Simulation summary

Task: estimate the r2SCAN+rVV10 result for the TaN(100)/single-layer h-BN contact.
Answer: WF of the contact 3.082 eV

Task: estimate the GW (G0W0@r2SCAN) result for ordered ZrSnS3.5Se0.5 (P3m1).
Answer: calculated minimum direct band gap 2.176 eV

Q: What does r²SCAN give for ThRhAl (P-62m)?
A: The Drude plasma energy ħΩ_p is 3.13 eV, the Fermi velocity vF (rms) is 3.79 ×10⁵ m/s, the λ × ρ0 is 19.8 ×10⁻¹⁶ Ω m², the lowest plasma frequency ωp is 2.62 eV, the maximum plasma frequency is 3.95 eV and the best-axis ρλ is 12.7 ×10⁻¹⁶ Ω m².

Q: What does r²SCAN give for Ta4GeP (P4/mcc)?
A: The real part of the dielectric function at 633 nm is 5.4 and the imaginary part of the dielectric function at 633 nm is 23.

Q: What does r²SCAN give for Ni2In3 (P-3m1) (+0.8% [11-20] uniaxial strain)?
A: The cell length a is 4.372 Å, the lattice parameter c is 5.302 Å, the calculated density is 8.688 g cm⁻³, the average nearest-neighbour interatomic distance is 2.624 Å, the shortest Ni nearest-neighbour distance is 2.622 Å and the distance from nickel to the furthest atom in its first coordination sphere is 2.952 Å.
Measurements on unstrained Ni2In3 (δ', D5_13, P-3m1) find a = 4.39, c = 5.3 Å.

Q: What does r²SCAN give for the (112) surface of ReCoB (Pnma) (remark: on (112), next to Co and Re)?
A: The EFS(H2O dissociation, adjacent fragments, r²SCAN) is -1.08 eV.

Task: estimate the r²SCAN result for Sn3InO (Pm-3m) (-2% (001) biaxial strain).
Answer: N(E) within ~0.2 eV of EF 0.406 states/eV per atom and average in-plane stress (tensile positive) -2.387 GPa

Q: What does WC+SOC give for hexagonal NbB2?
A: The N(E) within ~0.2 eV of EF is 0.342 states/eV per atom and the mean carrier speed at the Fermi energy is 8.185 10⁵ m/s.

Q: What does HSE give for ordered Cd0.6Zn0.4S0.2Te0.8 (Cm) (-3.6% (010) biaxial strain)?
A: The calculated band gap Eg is 1.67 eV.

Task: estimate the r²SCAN result for ScZr4Pd5 (P4/mmm).
Answer: calculated band gap Eg 0.00 eV

Q: What does r²SCAN give for pyrochlore Bi2Sn2O7?
A: The calculated density is 8.50 g cm⁻³ and the cohesive energy of the solid is 4.43 eV/atom.

Q: What does PET-OMat-S (machine-learned potential) give for the Ge(Co) defect in Co3N (P6322) (1 of 18 replaced)?
A: The substitutional energy is 0.69 eV.

Q: What does r2SCAN+rVV10 give for Tl(0001) on N-ended TaN(11−21) (ε-TaN structure)?
A: The work of separation (WoS) is 1.15 J m-2, the adhesion work (no more than twice the surface energy of the metal) is 0.938 J m-2, the contact angle θ is 0 ° and the interface spacing is 2.04 Å.

Q: What does r2SCAN + spin-orbit coupling give for BaTaO2N (P4/mmm) (remark: The undoped crystal's own electrons and holes change the coefficient by 10 μV/K or more up to 10¹⁹ per cm³ at 900 K, and the second set's often at heavier doping and lower temperature too. Those values hang on the gap, and on giving electrons and holes the same relaxation time. r2SCAN usually makes a gap too narrow. HSE06 gives these bands a gap of 1.43 eV)?
A: The undoped thermopower at 300 K with ∇T along a is -680 μV K⁻¹, the undoped thermopower at 600 K with ∇T along a is -469 μV K⁻¹, the undoped thermopower at 900 K with ∇T along a is -361 μV K⁻¹, the Seebeck coefficient Sc of the undoped material at 300 K is 891 μV K⁻¹, the Seebeck coefficient Sc of the undoped material at 600 K is 566 μV K⁻¹ and the Seebeck coefficient Sc of the undoped material at 900 K is 388 μV K⁻¹.

Task: estimate the HSE result for CaAgSF (P4/nmm).
Answer: calculated direct band gap 2.32 eV and calculated electronic band gap Eg with SOC included 2.31 eV

Q: What does r2SCAN with HSE06 band edges give for the O(F) defect in SrMgF4 (Cmc21) (Wyckoff site 4a, (x, y, z) = (0, 0.08, 0.57), atomic chemical potentials minimizing the defect formation energy) (remark: further charges may be stable)?
A: The defect formation energy E^f for a mid-gap Fermi level is 1.52 eV.

Task: estimate the GGA-PBEsol result for SnGeSe4 (I-4) (1 + 1 superlattice).
Answer: atomic volume 28.6 Å³ per atom

Q: What does PBEsol+U give for Hg5ZnSe2Te4 (P3m1)?
A: The atomic volume is 31.5 Å³ per atom.

Q: What does r2SCAN+U give for RbNb3VCl11 (Pnma)?
A: The atomic volume is 24.2 Å³ per atom.
When it is measured, the volume is 23.35 Å³/atom (293 K, diffraction).

Q: What does r²SCAN give for Cu3Zn2Al (Cmmm)?
A: The G-modulus is 47.1 GPa, the Young's modulus (Y) is 127 GPa, the Poisson's ratio (μ) is 0.34, the calculated density is 7.67 g cm⁻³, the bulk modulus under hydrostatic loading is 136 GPa and the universal anisotropy is 9.4.

Task: estimate the GGA-PBEsol result for LaLuO3 (P-6m2).
Answer: me* 0.50 mₑ

Q: What does r²SCAN give for ZnZrNb2O8 (P2)?
A: The Ps is 7.3 μC/cm², the upper bound on the polarization switching barrier is 48.8 meV/atom, the upper bound on the polar well depth is 48.8 meV/atom and the energy of the nonpolar reference structure relative to the polar phase is 48.8 meV/atom.

Q: What does r²SCAN give for SrLuIO6 (P-31c)?
A: The formation energy relative to the convex hull is 0.0 meV/atom, the cohesive energy of the solid is 4.79 eV/atom, the calculated density is 5.95 g cm⁻³ and the SOC-corrected formation energy is -2.067 eV/atom.

Q: What does r2SCAN+rVV10 give for CsScP2Se3S4 (C2)?
A: The enthalpy of formation is -0.92 eV/atom.

Q: What does r²SCAN give for Y7InN7 (P4/mmm)?
A: The calculated density is 5.95 g cm⁻³, the formation energy ΔEcp relative to the most competing phases is 24 meV/atom, the cohesive energy of the solid is 6.12 eV/atom and the total DOS at the Fermi energy is 0.05 per eV per atom.

Task: estimate the r²SCAN result for Cs2BaPa2O7 (I4/mmm).
Answer: calculated band gap Eg 3.40 eV

Task: estimate the HSE result for LiYS2 (I41/amd).
Answer: cell length a 5.409 Å, lattice parameter c 11.16 Å, calculated density 3.256 g cm⁻³ and average nearest-neighbour interatomic distance 2.705 Å

Q: What does r²SCAN give for CsPF6 (R-3)?
A: The formation energy relative to the convex hull is 0.0 meV/atom, the cohesive energy of the solid is 4.21 eV/atom and the calculated density is 3.59 g cm⁻³.

Q: What does vdW-DF-C09 give for the (101) surface of La5In3 (I4/mcm) (thickness t = 11.0 Å) (remark: doubtful: it includes the strain energy of another functional's geometry)?
A: The surface energy σ is 1.07 J m-2.

Task: estimate the HSE result for WMoSn (I4/mmm) (+1% biaxial strain in the (001) plane, other dimensions held).
Answer: N(E) within ~0.2 eV of EF 0.235 states/eV per atom, strain-induced change in total energy 5.014 meV/atom and average in-plane stress (tensile positive) 4.327 GPa

Q: What does r2SCAN+rVV10 give for PdSnS3 (C2/m)?
A: The E(VB) − E(VB−1) is 0.24 eV.

Task: estimate the PET-OMat-S (machine-learned potential) result for HfSc2PdCu2Zn3 (Amm2) (+1.5% biaxial strain in the (001) plane, other dimensions held).
Answer: strain-induced change in total energy 4.864 meV/atom and average in-plane stress (tensile positive) 3.041 GPa